cobalt silicide Co3Si (P63/mmc, no. 194), (10-11) surface plane, outermost layer 2 Co, subsurface CoSi by r2SCAN → surface energy 2.24 J/m2
AsPt4Sb3 (P-6m2, no. 187) by r2SCAN → mean Bader basin volume (Pt) 20.6 Å³, mean Bader basin volume (Sb) 20.1 Å³, mean Bader basin volume (As) 18.6 Å³
B2Al4As5P (P3m1) by PBEsol → shear modulus (Hill average) 47.97 GPa, Young's modulus (Hill average) 121.1 GPa, elastic constant C11 147.5 GPa, elastic constant C12 47.90 GPa, elastic constant C13 41.76 GPa
LaIrSi (P213) by r2SCAN → lattice constant a 6.413 Å, density 9.048 g/cm³, mean distance to the nearest neighbour 2.602 Å, shortest distance from Ir to its first shell of neighbours 2.337 Å, longest distance from Ir to its first shell of neighbours 2.337 Å; vs experimental value: a = 6.363 Å (diffraction)
Zr2Nb2Zn intermetallic (R-3m, no. 166) by r2SCAN → volume 19.4 Å³/atom
TiPd4Sn intermetallic (C2/m, no. 12) by r2SCAN → interband ε2 (3 eV) 21, interband ε2 (5 eV) 6.3
chromium cobalt hydride CrCoH (Pmma, no. 51) by r2SCAN → states at the Fermi level per eV per atom of its element (Cr 3d) 0.31, states at the Fermi level per eV per atom of its element (Co 3d) 0.53, states at the Fermi level per eV per atom of its element (H 1s) 0.007
Mg2C (Fm-3m) by vdW-DF-cx → lowest optical phonon at the zone centre (negative if imaginary) 361.4 cm⁻¹
Y2Sc2AlN5 (R3m), +2% uniaxial strain along [1-100], other dimensions held by r2SCAN → energy relative to the unstrained cell 5.213 meV/atom, uniaxial stress, positive in tension 6.786 GPa
Na2ScO6Br (R-3) by SOGGA (remark: doubtful) → static dielectric constant 26.0
Mg5S4Se (I4/mmm, no. 139), V(Se)[0], Se-rich by r2SCAN → unrelaxed formation energy 4.43 eV, change of net moment 0.0 μB
B5PAs3Sb (R3m) by PET-OMat-S+D3(BJ) (machine-learned potential) → lowest optical phonon at the zone centre (negative if imaginary) 82.54 cm⁻¹